Simulation summary

tetragonal LaBiO2I2 in P4mm, two-dimensional crystal, 3 layers
functional: r2SCAN+rVV10
cleavage energy Ecl: 0.31 J/m^2

Σ5(310) grain boundary in niobium with segregated carbon
functional: PBE
grain boundary formation energy: 0.691 J/m^2
energy change on solute segregation: -1.16 eV per solute
GB embrittlement potency: -1.01 eV per solute
weakest-bound solute segregation energy: -1.16 eV

tetragonal KZr2N3 in I4/mmm
functional: PBE
calculated minimum direct energy gap: 1.15 eV

CdAg2S2 in P-3m1
functional: PET-OMat-S (machine-learned potential)
frequency of the lowest Γ-point optical mode (negative values denote imaginary frequencies): 66.65 1/cm

monoclinic Rb2Pd5O10 in C2/m, no spin
functional: r2SCAN
calculated minimum direct energy gap: 1.20 eV

cubic TiH in Fm-3m
functional: r2SCAN+rVV10
ρ_calc: 4.49 g/cm^3
energy relative to competing phases: 51 meV/atom
cohesive energy: 4.01 eV/atom
DOS at EF: 0.77 per eV per atom

CaC2O2N2 in R-3
functional: HSE06
magnetic moment: 0.00 μ_B/atom

BaMgGe in P4/nmm
functional: r2SCAN
ρ_calc: 4.51 g/cm^3
energy relative to competing phases: -102 meV/atom
cohesive energy: 3.19 eV/atom
DOS at EF: 0.08 per eV per atom
expt.: density = 4.54 g/cm³ (anti-PbFCl type, directly measured density)

tetragonal Ga2AlNAs2 in I-4m2, +2% biaxial strain in the (001) plane, other dimensions held
functional: PBE+D4
calculated E_gap: 0.00 eV

hexagonal Li3BaHg2 in P6/mmm
functional: r2SCAN
ΔHf: -0.37 eV/atom

Pb6Nb2S11 in P-3
functional: r2SCAN
ΔHf: -0.71 eV/atom

tetragonal TiH2, +2.25% shear strain between [001] and [110]
functional: LDA
density of states within about 0.2 eV of the Fermi energy: 0.391 states/eV per atom
mean carrier speed at the Fermi energy: 2.396 10⁵ m/s
free-carrier plasma energy averaged over all directions: 3.142 eV
ρ0λ averaged over transport directions: 14.89 10⁻¹⁶ Ω m²
energy difference ΔE with respect to the unstrained lattice: 0.114 meV/atom
shear stress: 0.455 GPa

rock salt SnTe
functional: PET-OMAD-S (machine-learned potential)
Poisson's ratio from the Hill-averaged bulk and shear moduli: 0.286
polycrystalline longitudinal sound velocity: 3.312 km/s
speed of sound (shear waves, polycrystal): 1.812 km/s
Debye temperature from elastic constants: 191.5 K
expt.: Poisson's ratio = 0.267 (isotropic average of measured elastic constants), longitudinal speed of sound = 3.23 km/s (298 K), transverse speed of sound = 1838 m/s, Debye temperature = 132 K (cubic)

orthorhombic NaFeCl4 in P212121
functional: r2SCAN+U+rVV10
largest altermagnetic splitting between spin-up and spin-down bands: 0.10 eV
mean altermagnetic band splitting: 0.009 eV
energy gain of the most stable altermagnetic configuration over the lowest non-altermagnetic one: 1.0 meV per magnetic atom

orthorhombic UPtGe in Imm2
functional: r2SCAN
−ΔE_rxn with H2O(s): 1.96 eV per molecule

Mg3Bi2 in P-3m1
functional: HSE06+D3
calculated minimum direct energy gap: 0.63 eV
ρ_calc: 6.27 g/cm^3
expt.: density = 5.945 g/cm³ (298 K)